First-principles data

When MoCoGaC (P6$_{3}$mc) is calculated with HSE06 (remark: without LO-TO splitting), the top zone-centre optical mode is 639 cm^-1.
When Mg$_{2}$ZnSe$_{2}$S (Cmc2$_{1}$) (temperature: 300, mass of: Zn, mass: 24.3) is calculated with Boltzmann equation in r²SCAN+rVV10, with Zn's mass set to 24.3, the directionally averaged κ$_{L}$ at 300 K from the r2SCAN phonon BTE with one element's mass altered is 10.77 W/m·K, the largest principal value of the r2SCAN BTE lattice thermal conductivity tensor at 300 K with the mass of one element artificially altered is 11.73 W/m·K, the lowest directional κ$_{L}$ at 300 K (r2SCAN, phonon BTE, mass of one element altered) is 9.62 W/m·K, the κ$_{lat}$ anisotropy ratio (max/min) at 300 K from the r2SCAN phonon BTE with mass substitution on a single element is 1.22, the mean phonon thermal conductivity of the isotopically pure crystal at 300 K from the Boltzmann transport equation in r2SCAN, with the mass of one element altered is 11.24 W/m·K and the average frequency-normalised phonon broadening at 300 K from Boltzmann transport in r2SCAN with a modified mass for one element is 0.93 %.
We ran AM05 on aluminum phosphide (F$\bar{4}$3m) (same cell size and shape as AlAs) and found that its electron effective mass is 0.35 mₑ.
We ran r²SCAN on MnAl$_{3}$ (I4/mmm) and found that its net magnetization is 0.00 μB per atom.
We ran r²SCAN on Ti4InC2Sb (P-6m2) and found that its average volume per atom is 15.0 Å3/atom.
When ScPd$_{9}$Al$_{2}$ (P4/mmm) is calculated with r²SCAN, the 3d-projected local density of states at the Fermi level per eV per scandium atom is 0.36, the 4d-projected local density of states at the Fermi level per eV per palladium atom is 0.68 and the 3p-projected local density of states at the Fermi level per eV per aluminum atom is 0.13.
When Na$_{2}$CrF$_{8}$ (C2/m) is calculated with r²SCAN, the m$_{h}$* along b is 10 mₑ.
When yttrium orthoaluminate perovskite (P = 9 GPa) is calculated with PET-OMat-S (machine-learned potential), the average volume per atom is 10.0 Å3/atom. Experimentally, YAlO3 (P63/mmc) at ambient pressure has a volume of 12.34 Å³/atom (diffraction).
We ran r²SCAN on Ba2CrN3 (P-1) and found that its principal component of the electric field gradient at the chromium site is 4.63 ×10²¹ V/m², its (V$_{xx}$ − V$_{yy}$)/V$_{zz}$ at the Cr site is 0.98, its magnitude of the Cr quadrupole coupling constant is 16.8 MHz and its Cr NQR frequency ν$_{NQR}$ (highest line) is 9.65 MHz.
We ran r²SCAN on a (110) slab of Ta$_{4}$W (I4/m) and found that its γ$_{surf}$ is 2.82 J m⁻².
We ran r²SCAN on Ba$_{3}$CeHf$_{2}$O$_{9}$ (P$\bar{3}$m1) and found that its principal component of the electric field gradient at the cerium site is -3.68 ×10²¹ V/m², its (V$_{xx}$ − V$_{yy}$)/V$_{zz}$ at the Ce site is 0.00, its principal component of the electric field gradient at the hafnium site is 1.43 ×10²¹ V/m², its (V$_{xx}$ − V$_{yy}$)/V$_{zz}$ at the Hf site is 0.00, its magnitude of the Hf quadrupole coupling constant is 116 MHz and its Hf NQR frequency ν$_{NQR}$ (highest line) is 25.0 MHz.
We ran BEEF-vdW on a (10$\bar{1}$0) slab of AcOH (R$\bar{3}$m) (4.8 Å thick) (remark: doubtful: it includes the strain energy of another functional's geometry) and found that its γ$_{surf}$ is 1.07 J m⁻².
We ran r²SCAN+SOC on SrAu4As4 (I4/m) and found that its calculated E$_{gap}$ is 0.00 eV.
When TaMoN (P4/nmm) (temperature: 600 K) is calculated with r²SCAN, the median mean free path of heat carriers is 38 nm, the median group velocity of heat-carrying phonons is 2.7 km/s and the τ$_{median}$ of heat-conducting phonons is 14 ps.
We ran r²SCAN shifted to the HSE06 gap on calcium orthogermanate (P2$_{1}$/c) and found that its photon energy at which the direct absorption coefficient reaches 1 μm⁻¹ is 5.75 eV, its calculated offset of the absorption onset above the band gap is 0.21 eV, its photon energy at which the direct absorption coefficient reaches 10 μm⁻¹ is 6.61 eV, its 589 nm absorption coefficient due to k-conserving transitions is 0.00 per μm and its limiting efficiency of a 0.5-micrometre-thick solar cell based on the direct absorption spectrum is 0.0 %.
We ran PBEsol+DMFT on Pd6NiAl2 (Fmmm) and found that its largest persistent d-electron local moment in the paramagnet is 0.674 μ_B and its maximum instantaneous local moment of a d shell is 1.044 μ_B.